DFT results

According to r2SCAN, La1 Mg1 Pd1 (space group P-62m) (remark: without LO-TO splitting) has a highest optical phonon frequency at Γ of 264 1/cm.
According to r2SCAN, the Ca5 O10 Si2 (100) surface (space group P21/c) has an E_surf of 1.7 J/m².
According to r2SCAN, Ni1 Rh1 Zn2 (space group P4/mmm) has a lightness (L*) of 80, a CIE 1976 a* coordinate of 0.00, a CIELAB b* of 2 and a CIELAB chroma C* of 2.
At the r²SCAN+rVV10 level, Ni3 P1 Zr1 (space group I4/mmm) shows a formation energy of -0.7 eV atom⁻¹.
At the r²SCAN + spin-orbit coupling level, Mn1 Mo2 N1 Sn1 (space group P4/mmm) shows a MAE density of -1.95 MJ/m³, a magnetic anisotropy ΔE of -0.86 meV per magnetic atom and a μ₀M_spin of 0.30 T.
According to r²SCAN+U+rVV10, Cl9 Cs3 Cu2 Mn1 (space group P-3m1) has a formation energy of -1.6 eV atom⁻¹.
At the r2SCAN level, Zr2N2Te (space group Immm) shows a me* of 0.47 m_e.
At the HSE06 level, Ag2 Ca1 F6 Sr1 (space group P21/c) shows a calculated direct band gap of 4.25 eV and a calculated band gap including spin-orbit coupling of 4.09 eV.
According to r2SCAN, Ga1 Sn1 (space group Pm-3m) has a Ga 4s partial density of states at the Fermi level per eV per Ga atom of 0.12, a Ga 4p partial density of states at the Fermi level per eV per Ga atom of 0.33, a Sn 5s partial density of states at the Fermi level per eV per Sn atom of 0.082 and a Sn 5p partial density of states at the Fermi level per eV per Sn atom of 0.42.
At the HSE06 level, SnTe (space group R3m) shows a calculated direct band gap of 0.49 eV and a calculated band gap including spin-orbit coupling of 0.35 eV. When SnTe (NaCl type, Fm-3m) is measured, the band gap is 0.18 eV (at L). When SnTe (rock salt) is measured, the band gap is 0.18 eV (300 K, direct).
At the HSE06 + spin-orbit coupling level, free carriers (electrons) in Ca1 Hf1 O3 (space group R-3c) shows a maximum S²σ/τ at 300 K for abs(S) ≥ 100 μV/K of 3.1 ×10¹⁰ W/(m K² s) and a maximum S²σ/τ at 600 K for abs(S) ≥ 100 μV/K of 14 ×10¹⁰ W/(m K² s).
At the RPBE level, Ga1 N2 Zr4 (space group Cmcm) (compare: mixture) shows a bandgap computed using the RPBE functional of 0.00 eV.
According to r2SCAN, B20 CoGe has a Co 3d partial density of states at the Fermi level per eV per Co atom of 0.43, a Ge 4s partial density of states at the Fermi level per eV per Ge atom of 0.013 and a Ge 4p partial density of states at the Fermi level per eV per Ge atom of 0.048.
According to r²SCAN+rVV10, AuAlS2 (space group R-3m) has a volume of 19 A^3/atom.
According to r²SCAN+D3(BJ)-ATM, an yttrium dopant on a niobium site (Y_{Nb}) in C1 Nb2 (space group P-3m1) (1 of 18 replaced) has a near-Fermi-level density of states (DOS, window half-width ≈ 0.4 eV) of 0.485 states/eV per atom.
According to r²SCAN+rVV10, Ag1 Br4 Hg1 Tl1 (space group P21/m) has a formation energy of -0.6 eV atom⁻¹.
According to HSE06, As1 Au5 (space group P4/mmm) has a calculated band gap including spin-orbit coupling of 0.00 eV.
At the PET-OMAD-S (machine-learned potential) level, Mg5 Zn1 (space group Amm2) shows a volume of 21 A^3/atom.
At the r²SCAN+rVV10 with HSE06 band edges level, a vacancy on the germanium sublattice (V_{Ge}) in Ge1 In1 S3 (space group P-31m) (at the chemical potential limit most favorable to the defect) (remark: further charges may be stable) shows a defect formation enthalpy with the Fermi energy at midgap of 2.03 eV.
According to MACE-MPA-0 (machine-learned potential), LaLiO2 (space group R-3m) (remark: without LO-TO splitting) has a highest optical phonon frequency at Γ of 805 1/cm.
At the RPA@r²SCAN level, B3 N4 Sb1 (space group Cm) shows a formation energy of -0.5 eV atom⁻¹.
According to r2SCAN, Na3 O6 Ru1 Tl2 (space group C2/m) has a site-projected magnetic moment of Tl of -0.03 μB and a site-projected magnetic moment of Ru of 0.84 μB.
At the r2SCAN level, Fe1 Ga2 Rh4 Sc1 (space group P4/mmm) (remark: metallic, and in good metals electrons carry most of the heat) shows a bulk/shear modulus ratio of 2.19, a P-wave velocity VP of 5.76 km s⁻¹, a transverse sound velocity of 3.07 km s⁻¹, an average sound speed v_avg of 3.43 km s⁻¹, a Debye temp. of 423 K and a κph,min of 1.1 W/m-K.
At the r2SCAN level, Al1 Rb6 Sb3 (space group P21/m) shows a volume of 41 A^3/atom. In the lab, it shows a volume of 40.44 Å³/atom (diffraction).
At the r2SCAN level, Pd6 Y1 Zn1 (space group P4/mmm) shows an intensity reflection coefficient at 450 nm of 57 %, an intensity reflection coefficient at 550 nm of 52 %, an intensity reflection coefficient at 633 nm of 47 % and an intensity reflection coefficient at 650 nm of 48 %.
At the r2SCAN level, Fe3 Pd1 Rh2 (space group P4/mmm) shows a ħω_p of 5.64 eV, a root-mean-square Fermi velocity of 5.10 ×10⁵ m/s, a product of electrical resistivity ρ and carrier mean free path λ of 10.9 ×10⁻¹⁶ Ω m², a minimum plasma frequency of 5.62 eV, a largest principal value of ωp of 5.65 eV and a product of resistivity and electron mean free path along the most favourable axis of 9.83 ×10⁻¹⁶ Ω m².
At the r²SCAN+rVV10 level, Bi3 Ge1 S6 (space group Cmc21) shows a formation energy of -0.3 eV atom⁻¹.
At the r2SCAN level, Ni3Te2 (space group R32) shows an average Bader charge of Ni of 0.04 e and an average Bader charge of Te of -0.07 e.
At the r2SCAN level, Cu2 Se7 U3 (space group P63) shows a net magnetization of 0.26 T.
At the r²SCAN+U level, Mn2 O6 V1 (space group P42/mnm) shows a formation energy of -2.1 eV atom⁻¹.
At the r²SCAN+rVV10 with HSE06 band edges level, a vacancy on the oxygen sublattice (V_{O}) in C3H3InO6 (space group P63) (6c position, (x, y, z) = (0.15, 0.54, 0.93), μi fixed by equilibrium with the crystal's decomposition products) (remark: further charges may be stable) shows a defect formation enthalpy with the Fermi energy at midgap of 2.28 eV.
At the r2SCAN level, B2 Ir5 Sc2 Ta1 (space group P4/mbm) shows a B 2p orbital occupancy per atom of 2.6 and a centroid of the occupied B 2p PDOS (EF = 0) of -5.35 eV.